Q: What does HSE06 give for Ba5Hf5Ge2S19 in P21?
A: The calculated least direct gap is 2.11 eV.

Q: What does HSE06+D3 give for spinel ZnSc2Se4?
A: The calculated least direct gap is 0.93 eV, the density is 4.89 g/cm³ and the energy above competing phases is 12 meV/atom.
When ZnSc2Se4 (Fd-3m) is measured, the band gap is 1.33 eV (powder, band-to-band photoluminescence peak).

Q: What does r2SCAN+U give for Li2MnHfF8 in I-4?
A: The calculated least direct gap is 5.78 eV.

Q: What does HSE06 give for orthorhombic titanium tin oxide (Ti2SnO5) in Pmmn?
A: The calculated least direct gap is 3.07 eV.

Q: What does r2SCAN+rVV10 give for rhombohedral iron tribromide (FeBr3) in R-3c?
A: The calculated least direct gap is 0.93 eV.

Q: What does HSE06 give for T-lanthanum copper oxide in I4/mmm?
A: The calculated least direct gap is 3.16 eV and the density is 7.16 g/cm³.
Experimentally, La2CuO4 (Cmce) has a density of 7.03 g/cm³ (single crystal, annealed in N2).

Task: estimate the HSE06 result for cubic LiGa(CN)4 in P-43m.
Answer: calculated least direct gap 8.04 eV

Q: What does r2SCAN+U give for tetragonal thallium iron aluminum oxide (Tl2FeAlO4) in I-4?
A: The calculated least direct gap is 2.70 eV.